Computed values

| Compound | Space group | Case | Functional | Remark | Result | measured |
|---|---|---|---|---|---|---|
| VMnBiO5 | P-1 | neutral O vacancy, 2i site at (0.26, 1.0, 0.05), O-rich conditions | r²SCAN+U | - | change of net moment 0.0 μB | - |
| AlPtPdLa | P-6m2 | - | r²SCAN | - | absorption of a small sphere in water (400 to 700 nm) 21 μm²/μm³; absorption of a small sphere in water (700 to 1350 nm) 6.2 μm²/μm³ | - |
| IrCu2AgCl8 | P-1 | - | r²SCAN+U | - | volume 23 Å³/atom | - |
| ZnAuZr2 | P4/mmm | - | GGA-PBEsol | - | density of states within about 0.2 eV of the Fermi level 0.973 states/eV per atom; mean Fermi velocity 3.558 10⁵ m/s; shear modulus (Hill average) 33.05 GPa; Young's modulus (Hill average) 91.07 GPa; elastic constant C11 133.8 GPa; elastic constant C12 108.7 GPa | - |
| monoclinic Ti2La2O7 | - | at T = 300 K | r²SCAN | - | cubic forces at classical thermal displacements percent of harmonic 13; four phonon percent of heat carrying phonons scattering 9; tunnelling percent of conductivity 46 | - |
| Al3ZnAg4 | I4/mmm | - | r²SCAN | - | permittivity at 633 nm (ε1) -22; permittivity at 633 nm (ε2) 17 | - |
| 4H-SiC | - | excess electron self-trapped as a small polaron | r²SCAN | no self-trapped carrier was found | trapping energy 0.00 eV | - |
| Sr2BO3Br | P-3m1 | - | r²SCAN | - | distance to the next valence band 0.21 eV | - |
| film of tetragonal CuGaS2 (110) on tetragonal InGaSb2 (100) [zincblende (110)] | - | - | r²SCAN+rVV10 | - | work of separation 0.440 J/m²; shortest distance across 2.51 Å; interface dipole 0.760 eV | - |
| Co4Nb2O9 | P-3c1 | - | r²SCAN+rVV10 | - | spin moment of Co 2.52 μB | ordered moment 2.32 μB (trigonal, for Co, neutron diffraction) |
| ordered Mg0.5Cd0.5Se | Amm2 | - | DFT-LDA | - | calculated band gap 1.2 eV | - |
| AgAsTeO6 | P-31c | Sr on the Ag site | HSE | further charges may be stable | transition level above valence band (+1/0) 2.05 eV; transition level below conduction band (+1/0) 0.06 eV | - |
| CoFe2Br8 | C2/m | - | r²SCAN+U+rVV10 | - | calculated least direct gap 2.07 eV | - |
| GaAs0.756Sb0.244 | F-43m | random-alloy phase | HSE | - | gaps to the conduction edge at other points (L) 1.45 eV | - |
| film of hexagonal Ti5Si3 (0001) on orthorhombic AgCu2PS4 (010) | - | - | r²SCAN+rVV10 | this method failed a lab check: work of separation | work of separation 3.08 J/m² | - |
| cubic perovskite CaCsCl3 | Pm-3m | - | revPBE | - | energy of formation -2.2 eV/atom | - |
| PbInIO6 | P312 | - | r²SCAN | - | volume 15 Å³/atom | - |
| RbNaTeBr6 | P312 | - | r²SCAN+rVV10 | - | electrons per atom (filled shells, Rb 4p) 6.0; band centre from the valence band top (filled shells, Rb 4p) -9.23 eV; electrons per atom (filled shells, Te 5s) 2.0; band centre from the valence band top (filled shells, Te 5s) -10.59 eV; electrons per atom (filled shells, Te 5p) 2.8; electrons per atom (filled shells, Br 4p) 5.5 | - |
| PdBi2 on SiGe(110) | - | - | r²SCAN with HSE06 band edges | this method failed its lab check | electron barrier 0.76 eV; hole barrier 0.28 eV | - |
| ordered Zn0.5Cd0.5SiP1.5As0.5 | P1 | - | r²SCAN | - | energy of formation -0.3 eV/atom | - |
| USeF | P-6m2 | - | r²SCAN | - | site moments (U) 2.42 μB; site moments (Se) -0.05 μB | - |
| Zn0.625Hg0.375S–AlP0.3125As0.6875 heterointerface grown on GaAs(110) | - | - | HSE06 with spin–orbit coupling | - | hole barrier from the first layer into the second -0.543 eV; calculated first layer's gap 1.797 eV; calculated second layer's gap 1.983 eV | - |
| SrHgAs2O7 | P-1 | - | r²SCAN shifted to the HSE06 gap | - | refractive index at 589 nm (along b) 1.87; refractive index at 589 nm (at 27° from c) 1.90; refractive index at 589 nm (at 25° from a) 1.91 | - |
| GaAuPdCa | R3m | - | r²SCAN | - | volume 21 Å³/atom | - |
| Au4Pt3La2 | Fmmm | - | r²SCAN | - | colour CIELAB (L*) 80; colour CIELAB (a*) 1; colour CIELAB (b*) 5; colour CIELAB (C*) 5 | - |
| NbLaBa2O6 | C2/m | Nb vacancy | r²SCAN with HSE06 band edges | - | unpaired electrons (charge +3) 0.00; unpaired electrons (charge +2) 1; unpaired electrons (charge +1) 0.00; unpaired electrons (charge -1) 0.00; unpaired electrons (charge -3) 0.00 | - |
| WScBa2O6 | R-3m | - | r²SCAN+U shifted to the HSE06 gap | - | refractive index at 589 nm (across c) 2.07; refractive index at 589 nm (along c) 2.08 | - |
| Cu2ZnGeTe3S | Cm | at 300 K | r²SCAN+rVV10 | - | cubic forces at classical thermal displacements percent of harmonic 22; four phonon percent of heat carrying phonons scattering 13; tunnelling percent of conductivity 1 | - |
| RuLaGe3 | I4mm | - | r²SCAN | - | mean on site force constant (La) 94 N/m; mean on site force constant (Ru) 249 N/m; mean on site force constant (Ge) 120 N/m | - |
| C7H7ClCoN2O4 | C2/c | - | r²SCAN+rVV10 | - | mean Bader basin volume (Co) 9.7 Å³; mean Bader basin volume (C) 7.8 Å³; mean Bader basin volume (O) 14.4 Å³; mean Bader basin volume (N) 11.0 Å³; mean Bader basin volume (H) 5.6 Å³; mean Bader basin volume (Cl) 34.1 Å³ | - |
| Cr4Nb2Si5 | Ibam | - | r²SCAN | - | elastic constant (C11) 373 GPa; elastic constant (C12) 104 GPa; elastic constant (C13) 58.3 GPa; elastic constant (C22) 357 GPa; elastic constant (C23) 61.2 GPa; elastic constant (C33) 337 GPa | - |
| film of hexagonal Ru (0001) on tetragonal BaMoO4 (101) | - | - | r²SCAN+rVV10 | this method failed a lab check: work of separation | work of separation 0.695 J/m² | - |